Simulation summary

tetragonal MnFe4 [I4/m] by DFT (r2SCAN) => spectral extent of optical hyperbolicity 0.00 eV, absorptive part ε_2 of the interband dielectric function averaged from 800 to 2500 nm 25
tetragonal RhCu2In [P4/mmm], uniaxial strain ε = +2.4% along [001] by SevenNet-l3i5 (machine-learned potential) (remark: without LO-TO splitting) => highest optical phonon frequency at Γ 198 cm^-1
CsCrO3(OH) [P21/c] by DFT (r2SCAN) => convex hull distance ΔE_hull 22 meV per atom, cohesive energy (E_coh) 4.36 eV/atom, ρ 3.43 g/cm3
K2Zn2Te2S [C2/m] by r2SCAN+rVV10 => electron effective mass 0.34 mₑ
rhombohedral Y8Si3AsTe4 [R-3m] by r2SCAN+rVV10 => mean Bader effective charge Q_B of Y 1.74 e, mean Bader effective charge Q_B of Si -2.13 e, mean Bader effective charge Q_B of As -1.91 e, mean Bader effective charge Q_B of Te -1.40 e
hexagonal PrNi5 [P6/mmm] by PBE+D3 => average volume per atom 13.8 Å^3/atom [experimental value: volume = 14.12 Å³/atom (diffraction)]
trigonal Te (tellurium) [P3121] by DFT (PBEsol) (remark: doubtful: it relaxed to a cell whose proportions differ from the given one's by over 8%) => lowest zone-centre optic mode frequency (negative when imaginary) 81.85 cm^-1
β-Ga2O3 [C2/m], C on O's site next to Zn on Ga's site by DFT (r2SCAN) (remark: the host may rearrange around C_O–Zn_Ga(+5); C_O–Zn_Ga(+5) may not be converged) => E_b ((C_O-Zn_Ga)⁺⁵ formed from C_O⁺⁴ + Zn_Ga⁺¹, isolated defects minus complex) 3.56 eV
Li2Ba2CeSe5 [C2/m] by r2SCAN+rVV10 => convex hull distance ΔE_hull 0.0 meV per atom, cohesive energy (E_coh) 4.53 eV/atom, ρ 5.03 g/cm3
triclinic ZnGa2Te2S2 [P1] by r2SCAN+rVV10 shifted to the HSE06 gap => index of refraction at 8° to the a-axis for a wavelength of 589 nm 2.87, 589 nm refractive index along an indicatrix axis inclined at 39° to b 2.94, refractive index at 32° from [001] at a wavelength of 589 nm 3.13
orthorhombic ScInTe3(010) [Cmc21] by r2SCAN+rVV10 => surface ionisation energy 5.46 eV
In2Al3P3As2 [Imm2] by r2SCAN+D3(BJ)-ATM => hole eff. mass (directional harmonic avg.) 0.271 mₑ